Computed values

SrBi2ZrO6 in R3; r²SCAN shifted to the HSE06 gap+SOC; refractive index at long wavelengths: 2.27; electronic permittivity: 5.15; refractive index at 589 nm: 2.38; birefringence at long wavelengths: 0.071; birefringence at 589 nm: 0.093; Abbe number: 15
Y5ZrSb6 in C2/m, neutral Zr-on-Y antisite (site 2 of 3), 36-atom cell, from the pure elements; DFT (PBEsol); defect formation energy: 1.34 eV
C4H5N3 in #15; r²SCAN+rVV10; volume: 8.8 Å³/atom; vs measured: volume 9.58 Å³/atom (298 K, diffraction)
Co4Al11 in P-1; DFT (r2SCAN); states at the Fermi level per eV per atom of its element (Co 3d): 0.65; states at the Fermi level per eV per atom of its element (Al 3p): 0.17
Cu3TaS4(100) deposited on Cu2ZnSnS4(001); r²SCAN+rVV10; shortest distance across: 2.26 Å
α-alumina, defect pair of a Si-on-Al substitution and a La-on-Al substitution (Si_Al–La_Al); DFT (r2SCAN) (remark: some electrons of La_Al–Si_Al(-3) may be the host's own); transition level above valence band (-1/-3): 6.73 eV
CsCrTe2 in #160; r²SCAN+rVV10; distance to the next valence band of its spin: 0.00 eV
C12H26S2 in #2; hybrid DFT (HSE06); computed least direct gap: 5.85 eV; computed band gap with spin-orbit coupling: 5.66 eV
corundum-type indium oxide in #167; DFT (r2SCAN); net moment: 0.00 μB/atom
Cu3Au(111) on Mo2N(001); r²SCAN+rVV10; work of separation: 2.93 J/m²; work of adhesion (at most twice the metal's surface energy): 2.93 J/m²; spacing: 2.32 Å
gamma-selenium dioxide; r²SCAN and r²SCAN+rVV10; refractive indices for light polarised (along a): 2.165; refractive indices for light polarised (along b): 1.975; refractive indices for light polarised (along c): 1.830; vs measured: SeO2 (P42/mbc): refractive index 1.76 (at 589 nm, in the basal plane), refractive index 1.76 (at 589 nm)
Ti8Si2C3N3 in #164, Zr-on-Ti substitution (Zr_Ti) (next to 6 N), Zr doping level: 4.17%; hybrid DFT (HSE06); density of states within about 0.4 eV of the Fermi level: 0.243 states/eV per atom
Li2Fe2Br7 in Pc; r²SCAN+U+rVV10; net moment: 0.00 μB/atom
CaRu2O6 in #162; SevenNet-l3i5 (machine-learned potential); lowest optical phonon at the zone centre (negative if imaginary): 120.5 cm⁻¹
potassium trisulfide (K2S3) in #36; r²SCAN+rVV10 and r²SCAN; mean longitudinal polar phonon: 23 meV
manganese orthogermanate (Mn2GeO4) in #62; r²SCAN+U; electrons per atom (filled shells, Mn 3d): 5.2; band centre from the valence band top (filled shells, Mn 3d): -2.39 eV; electrons per atom (filled shells, Ge 4s): 0.5; band centre from the valence band top (filled shells, Ge 4s): -8.26 eV; electrons per atom (filled shells, Ge 4p): 1.0; band centre from the valence band top (filled shells, Ge 4p): -5.48 eV
NiP2O7 in #4, absolute temperature 300 K; r²SCAN+U; lattice thermal conductivity within one 100 nm grain (a): 5.2 W/(m K); lattice thermal conductivity within one 100 nm grain (b): 2.9 W/(m K); lattice thermal conductivity within one 100 nm grain (c): 3.3 W/(m K)
Sc8Rh in I4/mmm; DFT (r2SCAN); unscreened plasma energy of free electrons: 2.30 eV; least unscreened plasma energy over polarisations: 2.01 eV; lowest plasmon: 12.75 eV; plasmonic quality −ε1/ε2 at 633 nm: 0.30; sunlight absorbed by an opaque piece: 45 %; daylight through a 10 nm film: 39 %
SrNiPu2N4 in Cmcm; DFT (r2SCAN); quadrupole coupling size (Ni): 20.9 MHz; highest NQR line (Ni): 10.8 MHz
Mo6N in #162; hybrid DFT (HSE06); lowest optical phonon at the zone centre (negative if imaginary): 98.54 cm⁻¹
AgCd2AlTe4 in #121; DFT (r2SCAN); lowest optical phonon at the zone centre (negative if imaginary): 33.10 cm⁻¹
ZnGaPS in #160, negative charge carriers (e⁻); r²SCAN+SOC; highest power factor over relaxation time (with a coefficient of at least 100 microvolt per K, 300 K): 8.8 ×10¹⁰ W/(m K² s); highest power factor over relaxation time (with a coefficient of at least 100 microvolt per K, 600 K): 35 ×10¹⁰ W/(m K² s)
SrCuIn5 in #123; DFT (r2SCAN); volume: 24.9 Å³/atom
Cd2(CN2)F2 in #12; hybrid DFT (HSE06); computed band gap: 3.47 eV